DFT results

* cubic GaN: PBEsol calculated bandgap 1.73 eV [lab value: band gap = 3.3 eV (cubic)]
* LaCuAuSi2 [I-4m2]: r2SCAN B0 116 GPa
* rhombohedral Sr₂AgO₂F [R3̄m]: r2SCAN ⟨q_Bader⟩(Ag) 0.38 e, ⟨q_Bader⟩(Sr) 1.60 e, ⟨q_Bader⟩(O) -1.34 e, ⟨q_Bader⟩(F) -0.89 e
* orthorhombic Ta₂VB₄ [Immm]: r2SCAN unscreened Drude plasma energy 5.27 eV, minimum unscreened plasma energy over polarizations 4.97 eV, lowest plasmon excitation energy 23.72 eV, solar absorptance αs (opaque) 42 %, luminous transmittance of a 10 nm thick film 24 %, hyperbolic bandwidth 0.00 eV
* monoclinic PaOBr [C2/m]: r²SCAN+rVV10 net magnetic moment μ 0.00 μB/atom
* cubic AgCr₂Te₄ [Fd3̄m]: r²SCAN+rVV10 N(EF) including spin-orbit coupling 0.29 per eV per atom
* orthorhombic MgZn₆Al₂ [Immm]: r2SCAN Bader volume averaged over Mg sites 6.3 Å^3, Bader volume averaged over Zn sites 18.5 Å^3, Bader volume averaged over Al sites 12.3 Å^3
* tetragonal Cs₂RbNbOF₅ [I4mm], -1% biaxial strain in the (100) plane: LDA density of states N(E) averaged over approximately EF ± 0.2 eV 0.534 states/eV per atom, strain energy 0.830 meV/atom, mean in-plane stress σ∥ (positive = tensile) -0.715 GPa
* erythrosiderite (K₂FeCl₅·H₂O): r²SCAN+U ΔE_hull 0.0 meV/atom, mass density 2.33 g cm⁻³ [lab value: density = 2.372 g/cm³ (erythrosiderite, synthetic)]
* HfV2S2Se4 [P3m1]: LDA (remark: doubtful: it includes the strain energy of another functional's geometry) ΔHf -1.02 eV atom⁻¹
* monoclinic Pt₈Zn₂Sb [C2/m]: r2SCAN volume-normalized absorption cross section of a small nanosphere in water (400–700 nm) 15 μm²/μm³, volume-normalized absorption cross section of a small nanosphere in water (700–1350 nm) 4.0 μm²/μm³
* YbPSe4 [P-1]: r²SCAN+rVV10 net magnetic moment μ 0.00 μB/atom
* In2P2O7 [P21/c]: r2SCAN mass density 4.15 g cm⁻³
* monoclinic Fe₂Ni₂Pd₂Pt [C2/m]: r2SCAN magnetic polarization J 1.14 T, spin polarization at the Fermi level -66 %
* monoclinic Bi₂WO₆ [C2/m]: GW (G₀W₀@r²SCAN) calculated bandgap 3.32 eV
* monoclinic BaMnSe₂ [P2₁/c]: r²SCAN+rVV10 vibrational free energy at 50 K 22 meV/atom, vibrational free energy at 100 K 16 meV/atom, vibrational free energy at 200 K -10 meV/atom, vibrational free energy at 298 K -47 meV/atom, vibrational free energy at 600 K -206 meV/atom, vibrational free energy at 1000 K -476 meV/atom
* pyrochlore Ca₂Nb₂O₇, Ca 2p3/2 core level: HSE06 electron binding energy with the valence band edge Ev taken as zero 343.34 eV
* amorphous Hf70Ba30 oxide: r²SCAN+rVV10 (remark: a learned potential made the glass) optical dielectric constant 3.86, total static dielectric constant 17.3
* CaPbTi2O6 [Pmc21]: r2SCAN calculated bandgap 2.48 eV
* Ag7Pt [Fm-3m]: PET-OMAD-S (machine-learned potential) isotropic aggregate VP 4.013 km s⁻¹, aggregate shear-wave velocity VS 1.950 km s⁻¹, θD^el 257.1 K
* hexagonal Sr₆GaN₅ [P6₃/mcm]: HSE06 + spin-orbit coupling ni at 900 K 1.1e+17 per cm³
* CoSi2 [I4/mcm]: r2SCAN mean atomic volume 11.8 Å3/atom [lab value: CoSi2 (Fm-3m): volume = 12.87 Å³/atom (diffraction)]
* ZrW5Mo6 [Immm]: r2SCAN ⟨q_Bader⟩(Zr) 1.24 e, ⟨q_Bader⟩(W) -0.14 e, ⟨q_Bader⟩(Mo) -0.09 e
* monoclinic FrBe₂F₅ [C2]: r2SCAN Bader volume averaged over Fr sites 41.4 Å^3, Bader volume averaged over Be sites 1.3 Å^3, Bader volume averaged over F sites 16.8 Å^3
* tetragonal CsCdP [P4/nmm]: HSE06 calculated min. direct gap 1.169 eV, directional harmonic mean hole mass ⟨1/mh*⟩⁻¹ 0.521 mₑ
* orthorhombic Li₃P₇ [P2₁2₁2₁], As replacing P (AsP), site 4a at 0.03 0.93 0.23, in the growth that favours it most: r²SCAN with HSE06 band edges (remark: further charges may be stable) formation energy (EF = Eg/2) 0.08 eV
* Cu2CdSiSe4 [Pmn21], Cr on Cu's site: HSE06 (0/+1) thermodynamic transition level above the valence band edge 0.74 eV, (0/+1) thermodynamic transition level below the conduction band edge 0.83 eV
* cubic TiMn₃Co₄ [Im3̄m]: r2SCAN reflectance dip wavelength 740 nm, reflectance at the dip 42 %
* orthorhombic Ba₂Cu₃O₅ [Cmmm]: r2SCAN n-type DOS effective mass 12 mₑ, effective density of states in the conduction band at room temperature 1e+21 per cm³, energy separation to the next conduction band of the same spin 0.53 eV, effective mass of holes 0.72 mₑ, DOS effective mass m*_DOS (holes) 3.2 mₑ, effective density of states in the valence band at room temperature 1.5e+20 per cm³
* trigonal Ac₃Cu₂CoO₉ [P3̄m1]: HSE06 calculated minimum direct band gap 0.53 eV
* tetragonal Sr₂Cu₂CoO₂S₂ [I4/mmm]: r2SCAN B0 90 GPa
* monoclinic (ClF₂)(BF₄) [P2₁/c]: HSE06 calculated bandgap 5.66 eV